Co2 In5 Y4 [P2/m] was studied in r²SCAN, where its energy above hull equals 70 meV/atom, its cohesive energy equals 3.89 eV/atom, its states at Fermi level equals 0.52 per eV per atom, its unenhanced Sommerfeld coefficient equals 13.5 mJ/(mol K²) and its density equals 6.71 g/cm³.
Within r²SCAN, harmonic, at constant volume, YGaN2 [Pna21] is found to have a harmonic heat capacity at 298 K by r2SCAN of 76.8 J/(mol K).
Within r²SCAN+rVV10, B4 Cl4 I1 La4 [C2/m] is found to have an energy above hull of 0.0 meV/atom, a cohesive energy of 5.46 eV/atom, a states at Fermi level of 0.07 per eV per atom, an unenhanced Sommerfeld coefficient of 2.1 mJ/(mol K²), a density of 4.78 g/cm³ and a formation energy with spin-orbit coupling of -1.703 eV/atom.
Within PET-OMat, harmonic, on a structure that the potential relaxed and DFT didn't, Zn2InCrS5 [P3m1] is found to have a ratio of the lowest phonon gap's upper edge to its lower (1 if there is no gap) by a learned potential of 1, a zero-point energy by a learned potential of 38.3 meV per atom and a vibrational entropy at 298 K by a learned potential of 267.3 J/(mol K).
RuTe2 [Pa-3] was studied in GGA-PBEsol, where its lowest optical phonon at the zone centre (negative if imaginary) equals 100.2 cm⁻¹, its mean linear thermal expansion coefficient at 300 K equals 6.976 10⁻⁶/K, its mean Grüneisen parameter at 300 K equals 1.544, its heat capacity at constant pressure at 300 K equals 71.46 J/(mol K) and its entropy at 298.15 K equals 96.87 J/(mol K). In experiments on it, the heat capacity is 72.42 J/(mol K) (powder, 298.15 K, adiabatic calorimetry) and the standard entropy is 94.95 J/(mol K) (powder, 298.15 K, adiabatic calorimetry).
As1 Ba2 Ga1 N1 [P2₁/m] was studied in r²SCAN+rVV10, where its energy above hull equals 100 meV/atom, its cohesive energy equals 4.01 eV/atom, its states at Fermi level equals 0.38 per eV per atom, its unenhanced Sommerfeld coefficient equals 4.45 mJ/(mol K²) and its density equals 5.54 g/cm³.
Within PET-MAD, harmonic, on a structure that the potential relaxed and DFT didn't, Ge3 La3 Sc1 [R3c] is found to have a ratio of the lowest phonon gap's upper edge to its lower (1 if there is no gap) by a learned potential of 1.06, a zero-point energy by a learned potential of 21.6 meV per atom and a vibrational entropy at 298 K by a learned potential of 292.6 J/(mol K).
F6 Sc1 Y1 [Fm-3m] was studied in r²SCAN, where its isochoric heat capacity (50 K) equals 47.2 J/(mol K), its isochoric heat capacity (100 K) equals 97.6 J/(mol K), its isochoric heat capacity (200 K) equals 148.8 J/(mol K), its isochoric heat capacity (298 K) equals 171.2 J/(mol K), its isochoric heat capacity (600 K) equals 191.2 J/(mol K) and its isochoric heat capacity (1000 K) equals 196.8 J/(mol K).
hexagonal PuAl₃ was studied in r²SCAN, where its energy above hull equals 7 meV/atom, its cohesive energy equals 3.88 eV/atom, its states at Fermi level equals 0.80 per eV per atom, its unenhanced Sommerfeld coefficient equals 7.48 mJ/(mol K²), its density equals 7.01 g/cm³ and its formation energy with spin-orbit coupling equals -0.390 eV/atom. As measured, it has a density of 6.894 g/cm³ (hexagonal, form stable below 1188 K, X-ray density) and a formation enthalpy of -35.4 kcal/mol (298 K).
Ca2Pd3Sn [R-3m] was studied in r²SCAN, where its energy above hull equals 0.0 meV/atom, its cohesive energy equals 4.09 eV/atom, its states at Fermi level equals 0.26 per eV per atom, its unenhanced Sommerfeld coefficient equals 3.66 mJ/(mol K²), its density equals 7.07 g/cm³ and its formation energy with spin-orbit coupling equals -0.802 eV/atom.
Au5 Pd6 Ti1 [Cmmm] was studied in r²SCAN, where its energy above hull equals 0.0 meV/atom, its cohesive energy equals 4.17 eV/atom, its states at Fermi level equals 0.39 per eV per atom, its unenhanced Sommerfeld coefficient equals 11.2 mJ/(mol K²), its density equals 14.52 g/cm³ and its formation energy with spin-orbit coupling equals -0.316 eV/atom.
C2 Na2 O6 Rb1 [C2/m] was studied in r²SCAN, where its energy above hull equals 69 meV/atom, its cohesive energy equals 4.87 eV/atom, its states at Fermi level equals 0.44 per eV per atom, its unenhanced Sommerfeld coefficient equals 11.3 mJ/(mol K²) and its density equals 2.57 g/cm³.
Within PBEsol+DMFT, Al2 Cu1 Ti3 [P2/m] is found to have an electronic heat capacity coefficient γ of 20.058 mJ/(mol K²).
Ag1 B1 Se2 [I-42d] was studied in r²SCAN, where its vibrational entropy (50 K) equals 22.4 J/(mol K), its vibrational entropy (100 K) equals 52.4 J/(mol K), its vibrational entropy (200 K) equals 98.4 J/(mol K), its vibrational entropy (298 K) equals 130.8 J/(mol K), its vibrational entropy (600 K) equals 195.2 J/(mol K) and its vibrational entropy (1000 K) equals 245.2 J/(mol K).
BaB2Se6 [Cmce] was studied in r²SCAN, where its isochoric heat capacity (50 K) equals 81.0 J/(mol K), its isochoric heat capacity (100 K) equals 130.5 J/(mol K), its isochoric heat capacity (200 K) equals 172.8 J/(mol K), its isochoric heat capacity (298 K) equals 193.5 J/(mol K), its isochoric heat capacity (600 K) equals 215.1 J/(mol K) and its isochoric heat capacity (1000 K) equals 220.5 J/(mol K).
Within r²SCAN+U, NiSb2O6 [P42/mnm] is found to have an isochoric heat capacity (50 K) of 15.3 J/(mol K), an isochoric heat capacity (100 K) of 56.7 J/(mol K), an isochoric heat capacity (200 K) of 123.3 J/(mol K), an isochoric heat capacity (298 K) of 162.0 J/(mol K), an isochoric heat capacity (600 K) of 204.3 J/(mol K) and an isochoric heat capacity (1000 K) of 216.9 J/(mol K).
CdMoTeO6 [P-421m] was studied in r²SCAN+rVV10, where its isochoric heat capacity (50 K) equals 42.3 J/(mol K), its isochoric heat capacity (100 K) equals 89.1 J/(mol K), its isochoric heat capacity (200 K) equals 143.1 J/(mol K), its isochoric heat capacity (298 K) equals 172.8 J/(mol K), its isochoric heat capacity (600 K) equals 207.0 J/(mol K) and its isochoric heat capacity (1000 K) equals 217.8 J/(mol K).
Nb4 Sn3 [I4/mmm] was studied in r²SCAN, where its energy above hull equals 42 meV/atom, its cohesive energy equals 5.22 eV/atom, its states at Fermi level equals 0.67 per eV per atom, its unenhanced Sommerfeld coefficient equals 10.99 mJ/(mol K²), its density equals 8.80 g/cm³ and its formation energy with spin-orbit coupling equals -0.146 eV/atom.
CaAg2Au8 [C2/m] was studied in r²SCAN, where its energy above hull equals 38 meV/atom, its cohesive energy equals 3.44 eV/atom, its states at Fermi level equals 0.25 per eV per atom, its unenhanced Sommerfeld coefficient equals 6.6 mJ/(mol K²), its density equals 15.21 g/cm³ and its formation energy with spin-orbit coupling equals -0.232 eV/atom.
Within PBEsol+DMFT, Al2 Cu1 Ni1 Pt2 [R3m] is found to have an electronic heat capacity coefficient γ of 10.584 mJ/(mol K²).
Zr2AuAl [P4/mmm] was studied in r²SCAN, where its energy above hull equals 54 meV/atom, its cohesive energy equals 5.13 eV/atom, its states at Fermi level equals 0.82 per eV per atom, its unenhanced Sommerfeld coefficient equals 7.76 mJ/(mol K²), its density equals 8.75 g/cm³ and its formation energy with spin-orbit coupling equals -0.548 eV/atom.
Within r²SCAN, Sc3MnGa5 [Amm2] is found to have an energy above hull of 19 meV/atom, a cohesive energy of 3.85 eV/atom, a states at Fermi level of 0.57 per eV per atom, an unenhanced Sommerfeld coefficient of 11.97 mJ/(mol K²) and a density of 5.62 g/cm³.
Nb1 Ni6 Ta1 [Cmmm] was studied in PET-OMAD-S (machine-learned potential), where its mean linear thermal expansion coefficient at 300 K equals 10.25 10⁻⁶/K, its mean Grüneisen parameter at 300 K equals 2.069, its heat capacity at constant pressure at 300 K equals 189.12 J/(mol K) and its entropy at 298.15 K equals 231.84 J/(mol K).
Within r²SCAN+rVV10, Ag1 K1 Sc1 Te3 [P2₁/m] is found to have an energy above hull of 38 meV/atom, a cohesive energy of 3.61 eV/atom, a states at Fermi level of 0.30 per eV per atom, an unenhanced Sommerfeld coefficient of 4.20 mJ/(mol K²), a density of 5.16 g/cm³ and a formation energy with spin-orbit coupling of -0.973 eV/atom.
Am3 Ga1 Mn1 S7 [P6₃] was studied in r²SCAN, where its energy above hull equals 14 meV/atom, its cohesive energy equals 4.41 eV/atom, its states at Fermi level equals 0.47 per eV per atom, its unenhanced Sommerfeld coefficient equals 13.4 mJ/(mol K²), its density equals 6.80 g/cm³ and its formation energy with spin-orbit coupling equals -1.634 eV/atom.
Cu1 Gd1 O3 [R-3c] was studied in r²SCAN, where its isochoric heat capacity (50 K) equals 20.0 J/(mol K), its isochoric heat capacity (100 K) equals 45.5 J/(mol K), its isochoric heat capacity (200 K) equals 82.0 J/(mol K), its isochoric heat capacity (298 K) equals 100.0 J/(mol K), its isochoric heat capacity (600 K) equals 117.5 J/(mol K) and its isochoric heat capacity (1000 K) equals 122.0 J/(mol K).
Within r²SCAN, Co2 La3 Sn7 [Cmmm] is found to have an energy above hull of 4 meV/atom, a cohesive energy of 4.22 eV/atom, a states at Fermi level of 0.60 per eV per atom, an unenhanced Sommerfeld coefficient of 17.0 mJ/(mol K²), a density of 7.64 g/cm³ and a formation energy with spin-orbit coupling of -0.552 eV/atom.
Within PBEsol+DMFT, Hf4FeZn [P4/mmm] is found to have an electronic heat capacity coefficient γ of 9.522 mJ/(mol K²).
LaFe2P2 [I4/mmm] was studied in r²SCAN, where its isochoric heat capacity (50 K) equals 27.5 J/(mol K), its isochoric heat capacity (100 K) equals 63.5 J/(mol K), its isochoric heat capacity (200 K) equals 100.0 J/(mol K), its isochoric heat capacity (298 K) equals 112.0 J/(mol K), its isochoric heat capacity (600 K) equals 121.5 J/(mol K) and its isochoric heat capacity (1000 K) equals 123.5 J/(mol K).
Ag1 In4 Ni1 [P4/mmm] was studied in PBEsol+DMFT, where its electronic heat capacity coefficient γ equals 5.544 mJ/(mol K²).
Within r²SCAN, La1 Sc1 Zn2 [Fm-3m] is found to have an energy above hull of 74 meV/atom, a cohesive energy of 3.02 eV/atom, a states at Fermi level of 1.04 per eV per atom, an unenhanced Sommerfeld coefficient of 9.76 mJ/(mol K²) and a density of 5.74 g/cm³.
Within r²SCAN, C1 P1 Se2 Y4 [P2/m] is found to have an energy above hull of 17 meV/atom, a cohesive energy of 5.78 eV/atom, a states at Fermi level of 0.23 per eV per atom, an unenhanced Sommerfeld coefficient of 4.40 mJ/(mol K²) and a density of 5.28 g/cm³.